With r2SCAN+U shifted to the HSE06 gap, we obtain for Li2CoSnO4 (P2/m) a RI (589 nm, ⊥ bc plane) of 1.88, a refractive index along the c axis at 589 nm of 1.95 and a refractive index for 589 nm light polarised parallel to the b-axis of 1.96.

With r2SCAN+rVV10 with HSE06 band edges, we obtain for RuAl(110) on top of ScPO4(100) an n-type Schottky barrier of 2.19 eV.

Calculations on MoNi7 (Fm-3m, #225) with PBEsol yield a formation energy of 0.0 eV atom⁻¹.

Calculations on Na2Ni3(PO4)2(OH)2 (C2/m, #12) with r2SCAN+U yield a bulk modulus of 96 GPa.

Calculations on Nb2VMn3Al6 (Imm2, #44) with HSE06 yield a formation energy of 0.2 eV atom⁻¹.

Calculations on Ni3Sb (P63/mmc) with PBEsol yield a volume of 12 Å3/atom. Experimentally, Ni3Sb (Pmmn) has a volume of 13.02 Å³/atom (diffraction).

Calculations on Al17O21N3 (P1, #1) with r2SCAN (remark: signs depend on the cell's orientation) yield a piezoelectric stress coefficient e11 of -0.07 C/m², a piezoelectric stress coefficient e12 of 0.03 C/m², a piezoelectric stress coefficient e13 of -0.06 C/m², a piezoelectric stress coefficient e14 of -0.01 C/m², a piezoelectric stress coefficient e15 of 0.03 C/m² and a piezoelectric stress coefficient e16 of 0.02 C/m².

Calculations on Tl3NbSe3S (R3m) with r2SCAN+rVV10 yield a conduction-band effective mass of 1.40 m0.

With r2SCAN+SOC, we obtain for n-type carriers in monoclinic NiP2 (C2/c, #15) (remark: The undoped crystal's own electrons and holes change the coefficient by 10 μV/K or more up to 10¹⁸ per cm³ at 600 K and up to 10¹⁹ at 900 K, and the second set's often at heavier doping and lower temperature too. Those values hang on the gap, and on giving electrons and holes the same relaxation time. r2SCAN usually makes a gap too narrow) a Seebeck coefficient (1e+18 cm⁻³ doping, 900 K) of -184 μV/K, a Seebeck coefficient (1e+19 cm⁻³ doping, 900 K) of -240 μV/K, a Seebeck coefficient (1e+20 cm⁻³ doping, 900 K) of -228 μV/K and a Seebeck coefficient (1e+21 cm⁻³ doping, 900 K) of -122 μV/K.

With r2SCAN, we obtain for MgPd6Te (P4/mmm, #123) an interband ε2 at 0.5 eV of 75, an interband ε2 at 0.75 eV of 55, an interband ε2 at 1 eV of 36, an interband ε2 at 1.25 eV of 38, an interband ε2 at 1.5 eV of 34 and an interband ε2 at 2 eV of 27.

Calculations on Al(100) on MgPd(100) with r2SCAN+rVV10 yield an ideal work of separation (W_sep) of 3.48 J m-2, a minimum distance across the interface d_min of 2.36 Å and a work function of Al minus that of MgPd of -0.22 eV.

With r2SCAN+U, we obtain for BaSrVF6 (P-31c, #163) a net spin moment of 0.3 μB per atom.